{"compound": "gamma′-Fe₃NiN", "method": "r2SCAN", "largest atomic moment [μB]": 2.57, "magnetisation [T]": 1.94, "size of the spin polarisation at Fermi level [%]": 72, "lead of parallel spins over the best other order [meV per magnetic atom]": 102, "observed": "saturation moment per atom 1.43 μB (powder)"}
{"compound": "tetragonal Ba₃ZrTi₂O₉", "space_group": "P4mm, no. 99", "system": "-2.4% equibiaxial strain in (001)", "method": "PBEsol", "volume [Å³ per atom]": 13.2}